Compound  Symmetry  Functional  Result  experiment
VKHBP2O9  P-1  r²SCAN+U shifted to the HSE06 gap  refractive index n for 589 nm light polarised at 21° to the c axis 1.62; real part of the refractive index at 589 nm with the electric field 23° off the b axis 1.65; refractive index at 589 nm for light polarized at 9° to a 1.69  -
distrontium silicate (Sr2SiO4)  P2_1/m  r²SCAN shifted to the HSE06 gap  refractive index along the b axis at 589 nm 1.70; refractive index at 589 nm for light polarized at 49° to a 1.71; refractive index n for 589 nm light polarised at 30° to the c axis 1.73  Sr2SiO4 (P21/c): refractive index = 1.732 (at 589 nm, middle principal value, immersion)